Simulation summary

* CaScIn$_6$ (space group No. 123): r²SCAN mean atomic volume 24 A^3/atom
* Ba$_3$Sn$_2$Bi$_3$ (space group No. 12): r2SCAN+rVV10 mean atomic volume 37 A^3/atom
* Zr$_2$PtS$_6$ (space group No. 162), (0001)-plane biaxial strain: -1%: r2SCAN+D3(BJ) mean atomic volume 22 A^3/atom
* MgAg$_2$Cu (space group No. 139), (110)-plane biaxial strain: -2.4%: HSE06 mean atomic volume 16 A^3/atom
* C10H14O3 (space group P21): r2SCAN+rVV10 mean atomic volume 8 A^3/atom
* Sr$_2$Ag$_2$AsPO$_8$ (space group No. 38): r²SCAN mean atomic volume 15 A^3/atom
* CdHg4S2Se3 (space group Imm2): LDA mean atomic volume 27 A^3/atom
* Cs$_2$VCl$_4$F$_2$ (space group No. 12): r2SCAN+U+rVV10 mean atomic volume 27 A^3/atom
* La$_2$Rh$_3$Zn (space group No. 166): r²SCAN mean atomic volume 19 A^3/atom
* Ti$_2$Ga (space group No. 63): PBEsol mean atomic volume 16 A^3/atom [experiment: Ti2Ga (P63/mmc): volume = 16.15 Å³/atom (diffraction)]
* Yb$_2$Al$_2$O$_5$ (space group No. 62): r²SCAN mean atomic volume 11 A^3/atom
* ZrMo$_2$O$_8$ (space group No. 164), uniaxial [11$\bar{2}$0] strain of +2%: rev-vdW-DF2 mean atomic volume 15 A^3/atom [experiment: unstrained ZrMo2O8 (C2/c): volume = 13.00 Å³/atom (diffraction)]